DFT results

Within r2SCAN+rVV10, Ni2GeS4 [Fd-3m] is found to have a maximum on-site magnetic moment of 1.30 μB, a magnetisation μ_0M of 0.00 T, a spin polarization ratio at the Fermi energy (absolute value) of 0.00 % and an energy gain of the FM state over the most stable alternative spin configuration of -74.2 meV per magnetic atom.

Within PET-MAD-S 1.6 (machine-learned potential), CsHgInI6 [P312] is found to have a B_0 of 12 GPa.

In experiments on GaTe (P63/mmc), the smallest direct gap is 1.45 eV (film, optical transmission). Within HSE06 hybrid DFT, hexagonal gallium telluride is found to have a theoretical direct band gap of 1.48 eV and a theoretical band-gap energy (incl. SOC) of 0.78 eV.

Mn3Te2Se2 [C2/m] was studied in r2SCAN meta-GGA, where its ρλ figure of merit along the worst transport axis equals 63.6 ×10⁻¹⁶ Ω m².